First-principles data

crystal  symmetry  system  functional  remark  result  observed
Fe3RhAl4  I4/mmm  double counting: fixed, bands: r2scan, kelvin: 600  r2SCAN+DMFT at 600 K with a fixed double counting  -  magnetic ions' share of the states at the poorer edge of the gap by DMFT, taken as 0 if there is no gap or a wide band sets it 0.00 %  -
Zn15Ag2Ca2  R-3m  -  r²SCAN  -  shear modulus 43.2 GPa; Young's modulus 110 GPa; Poisson ratio 0.27; density 6.92 g/cm³; hydrostatic bulk modulus 81.3 GPa; universal anisotropy index 0.18  -
BaLa5Zn6  Cmmm  -  r²SCAN  -  states at the Fermi level per eV per atom of its element (Ba 5d) 0.97; states at the Fermi level per eV per atom of its element (La 5d) 1.36; states at the Fermi level per eV per atom of its element (La 4f) 0.14; states at the Fermi level per eV per atom of its element (Zn 3d) 0.016  -
Pt6Sr2SiP  R-3m  -  r²SCAN  metallic, and in good metals electrons carry most of the heat  bulk over shear modulus 3.63; longitudinal sound speed 3.99 km/s; transverse sound speed 1.79 km/s; mean sound speed 2.02 km/s; Debye temperature 223 K; minimum lattice thermal conductivity 0.58 W/(m K)  -
WZn3N4  I-42m  -  GW (G₀W₀@r2SCAN)  -  calculated band gap 3.39 eV  WZn3N4 (Pmn21): band gap 4.0 eV (powder, diffuse reflectance)
BaMg2Bi2  I4/mmm  -  r2SCAN+rVV10  -  shear modulus 17.3 GPa; Young's modulus 44.6 GPa; Poisson ratio 0.29; density 6.26 g/cm³; hydrostatic bulk modulus 35.7 GPa; universal anisotropy index 1.2  BaMg2Bi2 (Al2CaSi2 type, P-3m1): density 5.95 g/cm³ (X-ray density)
Pt2AsTe  R3m  -  r2SCAN+rVV10  -  nearest neighbours (Pt–As) 2.41 Å; nearest neighbours (Pt–Te) 2.60 Å  -
Cmcm CrB(010) on Im-3m W(100)  -  -  r2SCAN+rVV10  -  work of separation 6.23 J/m²; shortest distance across 2.14 Å; contact potential 0.553 eV  -
Pd7V  Fm-3m  -  HISS  -  net moment 0.17 μB per atom  -
AlCuSc2  P4/mmm  neutral V_Al, simulation box of 32 atoms  GGA-PBEsol  -  density of states within about 0.4 eV of the Fermi level 0.827 states/eV per atom  -
Rb6BrCl2F3  C2/m  -  r2SCAN+rVV10  -  field gradient Vzz (Br) 3.65 ×10²¹ V/m²; field gradient's asymmetry (Br) 0.19; quadrupole coupling size (Br) 27.3 MHz; highest NQR line (Br) 13.7 MHz; field gradient Vzz (Cl) 1.60 ×10²¹ V/m²; field gradient's asymmetry (Cl) 0.09  -
Nb3Rb5OF18  I4cm  -  r2SCAN shifted to the HSE06 gap  -  onset of direct absorption at 1 per μm 6.79 eV; calculated onset above band gap 0.64 eV; onset of direct absorption at 10 per μm 6.88 eV; direct absorption at 589 nm 0.00 per μm; efficiency of an ideal solar cell 0.5 μm thick by direct absorption 0.0 %  -
Ag2LiPS4  I-42m  F_S  r2SCAN with HSE06 band edges  -  zero phonon line (hole capture at charge 0) 1.55 eV; relaxation energy (hole capture at charge 0) 1.31 eV  -
τ-Ni21Sc2B6  -  -  r²SCAN  -  mean field temperature 38 K; Curie Weiss temperature 38 K  -
Al5N2P2As  Imm2  with the lattice vectors of Ga5N2P2As  GGA-PBEsol  -  lowest optical phonon at the zone centre (negative if imaginary) 87.32 cm⁻¹  -
SnZn2Sb2I2  P-4m2  temperature: 600, bands: hse06, carriers: electrons, doping: 19  r2SCAN's bands fitted to HSE06's (with spin-orbit coupling)  -  band gap of the bands used, in HSE06 with spin-orbit coupling 1.02 eV  -
Fe4Sc3P4  Immm  -  r²SCAN  -  log moment slope with log volume 1.97; hydrostatic bulk modulus 95.6 GPa  -
LiCsSO4  F-43m  -  HSE06+BSE  -  binding energy of the lowest direct exciton 1.266 eV; refractive index at 589 nm with excitons 1.599  -
HgCu2CdBa  F222  -  GGA-PBEsol  -  density of states within about 0.4 eV of the Fermi level 0.510 states/eV per atom; highest zone-centre vibration of the computed cell 181.6 cm⁻¹  -
Cmc2_1 Si2N2O(100)/P6_3mc InN(10-10) stack  -  -  r2SCAN+rVV10  -  shortest distance across 1.70 Å  -
InHg2AgSe4  I-42m  -  GGA-PBEsol  -  lowest optical phonon at the zone centre (negative if imaginary) 23.57 cm⁻¹  -
BaH2SiP4O14  P-1  at 300 K  r²SCAN  -  lattice thermal conductivity (a) 3.6 W/(m K); lattice thermal conductivity (b) 2.9 W/(m K); lattice thermal conductivity (c) 1.6 W/(m K)  -
Ga3Ir3Ge4  Im-3m  -  r²SCAN  -  width of the hyperbolic range of photon energy 0.00 eV; chroma C* 10; lightness L* 66; redness a* 10; yellowness b* -1; least plasma energy over polarisations 3.43 eV  -
C9H14O2  P2_1  -  r2SCAN+rVV10  -  gap slope with pressure -22.7 meV/GPa; calculated gap slope with log volume 0.25 eV; calculated least direct gap slope with log volume 0.19 eV; hydrostatic bulk modulus 10.9 GPa  -